Simulation summary

## Heusler Co2FeGe in Fm-3m, no. 225, (100)-oriented surface, 2 Co termination above FeGe
r²SCAN results
WF: 4.17 eV

## MnZrO3 in R3c, no. 161
r2SCAN+U results
E_f: -3.06 eV/atom

## Sr2TiTaO6 in P4/mmm, no. 123
r2SCAN+U results
total DOS at the Fermi energy calculated with SOC: 0.13 per eV per atom

## NiAs-type RhTe, (10-11)-oriented surface, half a plane of Rh termination above Te
r²SCAN results
direction-averaged surface stress (tensile positive): 1.1 N/m

## ordered AgGaTe0.5Se1.5 in C2, no. 5, fluorine substituting for selenium (F_Se), Wyck. 4c, x/a = 0.25, y/b = 0.23, z/c = 0.29
HSE results
(1+/1-) defect level above the top of the valence band: 1.11 eV
(1+/1-) defect level below the bottom of the conduction band: 0.26 eV

## Ca3MnNi8 in R3m, no. 160
r²SCAN results
calculated band-gap energy: 0.00 eV

## HoNiBi in F-43m, holes
r2SCAN+SOC results
remark: The undoped crystal's own electrons and holes change the coefficient by 10 μV/K or more up to 10¹⁸ per cm³ at 300 K, up to 10¹⁹ at 600 K and up to 10²⁰ at 900 K, and the second set's often at heavier doping and lower temperature too. Those values, of which some even have their sign reversed, hang on the gap, and on giving electrons and holes the same relaxation time. In the DFT code and without spin-orbit coupling, HSE06 gives these bands a gap of 0.30 eV
Seebeck coefficient (1e+18 cm⁻³ doping, 300 K): 347 uV/K
Seebeck coefficient (1e+19 cm⁻³ doping, 300 K): 248 uV/K
Seebeck coefficient (1e+20 cm⁻³ doping, 300 K): 94 uV/K
Seebeck coefficient (1e+21 cm⁻³ doping, 300 K): 27 uV/K

## Rb2Se2 in P-62m, holes
HSE06+SOC results
Seebeck coefficient (1e+18 cm⁻³ doping, 600 K): 735 uV/K
Seebeck coefficient (1e+19 cm⁻³ doping, 600 K): 537 uV/K
Seebeck coefficient (1e+20 cm⁻³ doping, 600 K): 342 uV/K
Seebeck coefficient (1e+21 cm⁻³ doping, 600 K): 164 uV/K

## Sc2ZrS in R3m, no. 160
r²SCAN results
R(450 nm): 46 %
R(550 nm): 49 %
R(633 nm): 54 %
R(650 nm): 55 %

## Ti3Ir in Fm-3m, no. 225
r²SCAN results
remark: doubtful: the cells may be in different spin or electronic states, so their differences needn't come from the stated change
average volume per atom: 15.4 A^3/atom
expt.: Ti3Ir (Pm-3n): volume 15.71 Å³/atom (diffraction)

## cubic Mg2Ge(110)/scheelite-type HfGeO4(112) interface
r2SCAN+rVV10 results
interfacial work of separation: 1.90 J/m²
shortest interatomic distance across the interface: 1.90 Å
interface dipole: -0.859 eV

## NiCu5Au4 in P4/mmm, no. 123
r²SCAN results
CIE L*: 84
CIE 1976 a* coordinate: 1
CIE 1976 b* coordinate: 8
C*: 8

## B2AsP in P-4m2, no. 115, hydrogen interstitial (H_i)
r2SCAN with HSE06 band edges results
full width at half maximum of the emission band at 300 K for electron capture at charge +1: 0.41 eV

## Ba3SiO5 in I4/mcm, no. 140, rhodium substituting for silicon (Rh_Si), 1-in-4 replacement
GGA-PBEsol results
net spin magnetic moment per cell: 1 μ_B
maximum spin magnetic moment on a single atom: 0.418 μ_B

## Cu2MnTiO6 in P2/m, no. 10
r2SCAN+U results
remark: the magnetic order is undecided
net magnetic moment μ: 0.00 μB/atom

## A15 Ti3Sb
r²SCAN results
interband contribution to ε2 at 0.5 eV: 60
interband contribution to ε2 at 0.75 eV: 55
interband contribution to ε2 at 1 eV: 42
interband contribution to ε2 at 1.25 eV: 31
interband contribution to ε2 at 1.5 eV: 30
interband contribution to ε2 at 2 eV: 23

## Pb4CdS4Se in R3m, no. 160
MACE-MPA-0 (machine-learned potential) results
E_f: -0.53 eV/atom

## Zr2Ni2InBi in I-42d, holes
HSE06+SOC results
Seebeck coefficient (1e+18 cm⁻³ doping, 300 K): 614 uV/K
Seebeck coefficient (1e+19 cm⁻³ doping, 300 K): 416 uV/K
Seebeck coefficient (1e+20 cm⁻³ doping, 300 K): 222 uV/K
Seebeck coefficient (1e+21 cm⁻³ doping, 300 K): 68 uV/K

## KGdP4O12 in P2_1, no. 4
r²SCAN results
∂Eg/∂p: 111 meV/GPa
calculated band gap volume deformation potential: -5.75 eV
calculated logarithmic volume derivative of the minimum direct bandgap: -5.70 eV
relative change in magnetic moment per unit volumetric strain, (dM/M)/(dV/V): 0.00
hydrostatic bulk modulus: 51.9 GPa

## Pt2In3 in P-3m1, no. 164
r²SCAN results
calculated band-gap energy: 0.00 eV

## ZrNb3V8 in P3m1, no. 156
HISS results
electronic density of states near the Fermi level (within about 0.4 eV): 0.774 states/eV per atom

## PdNi3Ge2 in P4mm, no. 99
mBEEF results
remark: doubtful: it includes the strain energy of another functional's geometry
E_f: -0.41 eV/atom

## ordered Hg0.5Zn0.5Se0.5S0.5 in R3m, no. 160
AMSET without the carriers' screening of phonons (r2SCAN's bands fitted to HSE06's, with spin-orbit coupling) results
ratio of POP to total scattering rate for electrons in the pristine crystal at T = 900 K: 96 %
best-to-worst-axis S²σ ratio at 900 K from AMSET, at the electron concentration that maximizes the best-axis S²σ: 1.1
maximum n-type power factor along the best axis at 900 K (AMSET): 4.5 μW/(cm K²)
electrical conductivity σ calculated with AMSET for 10¹⁹ cm⁻³ electron doping at 900 K: 123 S/cm
μe (n = 10¹⁹ cm⁻³, 900 K, AMSET): 77 cm²/Vs

## NdCuIn3 in I4mm
GGA-PBEsol results
lattice parameter along the a axis: 4.477 Å
unit-cell edge length c: 11.47 Å
crystallographic density Dx: 7.977 g cm⁻³
average nearest-neighbor distance: 2.703 Å

## Na2SiAs2 in Ibam, no. 72
r²SCAN results
sodium electric field gradient (Vzz): 1.15 ×10²¹ V/m²
asymmetry parameter of the electric field gradient at Na: 0.73
absolute value of the nuclear quadrupole coupling constant of sodium: 2.89 MHz
frequency of the uppermost Na NQR line: 1.57 MHz
silicon electric field gradient (Vzz): -0.115 ×10²¹ V/m²
asymmetry parameter of the electric field gradient at Si: 0.56

## NiAs-type ScTe in P6_3/mmc, no. 194
G0W0@r2SCAN results
G0W0 electron lifetime at 2 eV: 1.5 fs
hot-electron inelastic mean free path at 2 eV calculated with G0W0: 0.4 nm
hot-electron inelastic mean free path at 5 eV calculated with G0W0: 0.6 nm
hot-hole lifetime at 2 eV (G0W0): 15.9 fs
hole IMFP at 2 eV (G0W0): 7.4 nm

## BiFe(BO3)2 in R-3, no. 148
r2SCAN+U and HSE06 results
wavenumber of the most intense infrared band: 1208 1/cm
intensity of the strongest IR band: 6687 km/mol
total infrared intensity: 11692 km/mol
highest polar longitudinal optical phonon frequency: 1354 1/cm

## C8H4Cu2IN5 in C2/c, no. 15
r2SCAN+rVV10 results
me* (14° from [001]): 8.3 m₀
electron effective mass along b: 8.7 m₀
effective electron mass at 14° to the a* axis: 17 m₀

## Ba2Cu3O5 in Immm, no. 71
r²SCAN results
average self-force constant of Ba: 98 N/m
average self-force constant of Cu: 176 N/m
average self-force constant of O: 115 N/m

## AgFeCr2O8 in P-3m1, no. 164
r2SCAN+U results
absolute value of the nuclear quadrupole coupling constant of chromium: 0.503 MHz
frequency of the uppermost Cr NQR line: 0.251 MHz

## Li2CoGeS4 in Pc, no. 7
r2SCAN and HSE06 results
elastic modulus c44: 23.9 GPa
elastic modulus c55: 22.1 GPa
elastic modulus c66: 16.8 GPa
elastic modulus c15: 0.0 GPa
elastic modulus c25: -0.2 GPa
elastic modulus c35: 0.9 GPa

## ε-GaSe(0001)/cubic MgSe(100) interface
r2SCAN+rVV10 results
interfacial work of separation: 0.238 J/m²
shortest interatomic distance across the interface: 3.61 Å
interface dipole: -0.0454 eV